Simulation summary

With r2SCAN meta-GGA, we obtain for Sr3MoO6 [Cmc21] (no spin) an average volume per atom of 18 A^3/atom. With r2SCAN+D3(BJ), we obtain for InGa₇Te₂Se₆ [P3m1, #156] (under biaxial strain of +1.6% in the (0001) plane) an average volume per atom of 27 A^3/atom. Calculations on Ni₉Rh₂Cu [P4/mmm, #123] with r2SCAN meta-GGA yield an average volume per atom of 11 A^3/atom. With r2SCAN+rVV10, we obtain for Mn3TeO6 [R-3] an average volume per atom of 12 A^3/atom. Experiment gives Mn3TeO6 (R-3) a volume of 12.11 Å³/atom (293 K, diffraction). Calculations on Y₂Ge₂O₇ (yttrium pyrogermanate) [P4₁2₁2, #92] with r2SCAN meta-GGA yield an average volume per atom of 13 A^3/atom. In experiments on it, the volume is 13.02 Å³/atom (diffraction). With HSE06 hybrid DFT, we obtain for Hf₈Rh₂AgAu [I4/mmm, #139] (under biaxial strain of -3% in the (110) plane) an average volume per atom of 19 A^3/atom. With SevenNet-0 (machine-learned potential), we obtain for Sc₂O₃ (scandium oxide) [Pbca, #61] an average volume per atom of 12 A^3/atom. As measured, Sc2O3 (Ia-3) has a volume of 11.96 Å³/atom (diffraction). With r2SCAN+rVV10, we obtain for K2PtTe2 [Immm] an average volume per atom of 34 A^3/atom. With r2SCAN meta-GGA, we obtain for Ti₃RhC₂ [P6₃/mmc, #194] an average volume per atom of 12 A^3/atom. Calculations on Ca₃Ag₄In₂ [C2/m, #12] (-1.2% [100] uniaxial strain) with DFT (PBEsol) yield an average volume per atom of 24 A^3/atom. Calculations on Ga₇Ge₅ [Cm, #8] with DFT (PBEsol) yield an average volume per atom of 18 A^3/atom. With r2SCAN meta-GGA, we obtain for Ba₂Ta₂O₇ [Imma, #74] an average volume per atom of 15 A^3/atom. With r2SCAN meta-GGA, we obtain for Ra₂EuUO₆ [P2₁/c, #14] an average volume per atom of 18 A^3/atom. With r2SCAN+rVV10, we obtain for K3CeNp3S8 [R-3m] an average volume per atom of 28 A^3/atom. Calculations on CrMnPt₆ [P4/mmm, #123] with PET-OMat-S (machine-learned potential) yield an average volume per atom of 15 A^3/atom. With r2SCAN+rVV10, we obtain for cubic aluminum fluoride an average volume per atom of 12 A^3/atom. In the lab, AlF3 (R-3c) shows a volume of 10.92 Å³/atom (diffraction). With r2SCAN+rVV10, we obtain for zircon-type yttrium arsenate [I4₁/amd, #141] an average volume per atom of 13 A^3/atom. Experiment gives it a volume of 12.40 Å³/atom (diffraction). With DFT-LDA, we obtain for K₃B₆O₁₀Br [R3m, #160] an average volume per atom of 12 A^3/atom. As measured, it has a volume of 13.12 Å³/atom (296 K, diffraction). With r2SCAN meta-GGA, we obtain for TbPdSb₂ [P4/nmm, #129] an average volume per atom of 24 A^3/atom. With rVV10, we obtain for C₁₈H₂₂Al₂O₄Se₂ [P-1, #2] (under 4 GPa) an average volume per atom of 9 A^3/atom. Experiment gives C18H22Al2O4Se2 (P-1) at ambient pressure a volume of 11.39 Å³/atom (163 K, diffraction). With OFR2, we obtain for TiCuAl₂ [R3m, #160] an average volume per atom of 15 A^3/atom. With r2SCAN meta-GGA, we obtain for ScAg3Zn2 [P63/mmc] an average volume per atom of 17 A^3/atom. With CHGNet 0.3.0 (machine-learned potential), we obtain for Mg₃S₂Te [P-3m1, #164] an average volume per atom of 21 A^3/atom. With LDA+SOC, we obtain for MgPdZn₂ [P4/mmm, #123] an average volume per atom of 14 A^3/atom. With r2SCAN meta-GGA, we obtain for CaPd₁₅Bi₄ [P4/mmm, #123] an average volume per atom of 17 A^3/atom. With r2SCAN meta-GGA, we obtain for Mo₃Ge₂ [P321, #150] an average volume per atom of 17 A^3/atom. Calculations on Ba₃CeRe₂N₈ [P-3m1, #164] with r2SCAN meta-GGA yield an average volume per atom of 18 A^3/atom. Calculations on Sr₂Au₂PAs [P-6m2, #187] with HSE06 hybrid DFT yield an average volume per atom of 24 A^3/atom. With r2SCAN meta-GGA, we obtain for CsO₂Cl [Cmcm, #63] (under biaxial strain of +3% in the (100) plane) an average volume per atom of 24 A^3/atom. Calculations on La₄AuTe₂Se [P2/m, #10] with r2SCAN+rVV10 yield an average volume per atom of 31 A^3/atom. Calculations on AlB2-type hafnium diboride [P6/mmm, #191] with B3LYP yield an average volume per atom of 10 A^3/atom. As measured, HfB2 (P6/mmm) has a volume of 9.90 Å³/atom (diffraction). With r2SCAN meta-GGA, we obtain for FeGa₂Se₄ [P-42m, #111] an average volume per atom of 24 A^3/atom.